Simulation summary

Q: What does RPBE give for YRh₅ [P6/mmm] (compare: mixture)?
A: The V_0 (RPBE) is 17.36 Å³/atom and the E_form (GGA-RPBE) is -0.302 eV atom⁻¹.
In experiments on it, the volume is 16.38 Å³/atom (diffraction).